Simulation summary

Ti5CoAs2 (I4/mcm) was studied in r2SCAN, where its volume equals 15 Å³/atom. Within r2SCAN, cubic Ca7MgSi4 (No. 215) is found to have a volume of 29 Å³/atom. Within r2SCAN+D4+SOC, tetragonal GaAl3P2Sb2 (No. 115) is found to have a volume of 24 Å³/atom. Al5P2As2Bi (R3m) (-0.5% biaxial strain in the (0001) plane) was studied in HSEsol, where its volume equals 23 Å³/atom. Within r2SCAN+rVV10, Cs2PbSn2Se4 (C2/m) is found to have a volume of 34 Å³/atom. Within SevenNet-l3i5 (machine-learned potential), trigonal Ti3C2N (No. 164) (+1.6% uniaxial strain along [1-100]) is found to have a volume of 10 Å³/atom. Measurements on ZrO2 (P21/c) find a volume of 11.73 Å³/atom (298 K, diffraction). Within r2SCAN, orthorhombic zirconium(IV) oxide (ZrO2) (No. 62) is found to have a volume of 13 Å³/atom. When C2H6AlCl3Se (Pbcm) is measured, the volume is 15.76 Å³/atom (100 K, diffraction). Within r2SCAN+rVV10, orthorhombic C2H6AlCl3Se (No. 57) is found to have a volume of 15 Å³/atom. Within r2SCAN, monoclinic LaIrB (No. 14) is found to have a volume of 19 Å³/atom. Within PBEsol, rhombohedral Sr2TaZrO6 (No. 148) is found to have a volume of 13 Å³/atom. Ca3N2 (P-3m1) was studied in PBEsol, where its volume equals 17 Å³/atom. Pd4SnSi (Pnma) was studied in r2SCAN+rVV10, where its volume equals 15 Å³/atom. Within r2SCAN, Ba2Ga2O5 (C2/m) is found to have a volume of 15 Å³/atom. orthorhombic Ag2CrF5 (No. 71) was studied in r2SCAN+U, where its volume equals 14 Å³/atom. Within CHGNet 0.3.0 (machine-learned potential), rhombohedral Cr3Mo3Si2 (No. 148) (+1% uniaxial strain along [1-100]) is found to have a volume of 13 Å³/atom. In the lab, C10H15N3O8 (P1) at ambient pressure shows a volume of 8.78 Å³/atom (291 K, diffraction). triclinic C10H15N3O8 (No. 1) (at 4 GPa) was studied in HSE06+D3, where its volume equals 7 Å³/atom. In the lab, PbTa4O11 (R3) shows a volume of 12.94 Å³/atom (diffraction). Within r2SCAN, rhombohedral PbTa4O11 (No. 155) is found to have a volume of 13 Å³/atom. Within r2SCAN+rVV10, monoclinic Ca3Th2PuP6 (No. 12) is found to have a volume of 25 Å³/atom. Within r2SCAN+rVV10, orthorhombic ZrAs2Se5 (No. 62) is found to have a volume of 24 Å³/atom. orthorhombic Cd2HgSeTe2 (No. 44) was studied in PET-MAD-S 1.6 (machine-learned potential), where its volume equals 27 Å³/atom. trigonal CuGe3Si (No. 164) was studied in SCAN, where its volume equals 20 Å³/atom. Within OFR2, hexagonal Zr3Ag2PdAl3 (No. 189) is found to have a volume of 18 Å³/atom. Within r2SCAN, trigonal Mn3Pb3Se5Te (No. 156) is found to have a volume of 25 Å³/atom. tetragonal RbKEu2As2 (No. 99) was studied in r2SCAN+rVV10, where its volume equals 36 Å³/atom.